Computed values

LiCuCl4 (P21/c) | r²SCAN+rVV10 | net moment 0.00 μB/atom
hexagonal Rh₂Sn₃Zr₃ (P6̄2m, hexagonal) | DFT (r2SCAN) | nearest neighbours (Rh–Sn) 2.84 Å | nearest neighbours (Zr–Rh) 2.84 Å
Cu2O(SO4) (Pnnm) | DFT (r2SCAN) | volume 12.9 Å³/atom; vs expt.: Cu2O(SO4) (C2/m): volume = 11.94 Å³/atom (diffraction)
orthorhombic B₂Fe₂In (Cmmm, orthorhombic), fixed Fe₂AlB₂ cell | MACE-MPA-0 (machine-learned potential) | lowest optical phonon at the zone centre (negative if imaginary) 173.9 cm⁻¹
TaN (101̄1) [P6̄2m] on a LaSn₃ (100) substrate | r²SCAN+rVV10 | work of separation 2.10 J/m² | shortest distance across 2.36 Å | contact potential 0.679 eV
Ag4Cu (P4/mmm) | hybrid DFT (HSE06) | calculated band gap 0.00 eV
hexagonal Cs₂Ni₃S₄ (P6₃/mmc, hexagonal), at T = 600 K | r²SCAN+rVV10 | lattice thermal conductivity 1.6 W/(m K) | isotopically pure lattice thermal conductivity 1.6 W/(m K) | lattice thermal conductivity in 100 nm grains 1.4 W/(m K) | lattice thermal diffusivity 0.96 mm²/s | isochoric heat capacity 1.66 MJ/(m³ K) | heat capacity weighted anharmonic linewidth percent of frequency 2.8
tetragonal Au₂BaS₂ (I4₁/amd, tetragonal) | r²SCAN+rVV10 | density 7.50 g/cm³ | energy above competing phases -43 meV/atom | cohesive energy 4.24 eV/atom
monoclinic O₆Pb₂SbTm (C2/c, monoclinic) | DFT (r2SCAN) | electronic permittivity by r2SCAN 5.14
monoclinic Ca₂GeRhSn (C2/m, monoclinic) | DFT (r2SCAN) | resistivity times mean free path along worst axis 35.3 ×10⁻¹⁶ Ω m²
orthorhombic GeLa₄NSi (Cmcm, orthorhombic) | DFT (r2SCAN) | volume 27.7 Å³/atom
monoclinic Cu₂Sr (C2/m, monoclinic) | DFT (r2SCAN) | permittivity at 633 nm (ε1) -7.1 | permittivity at 633 nm (ε2) 11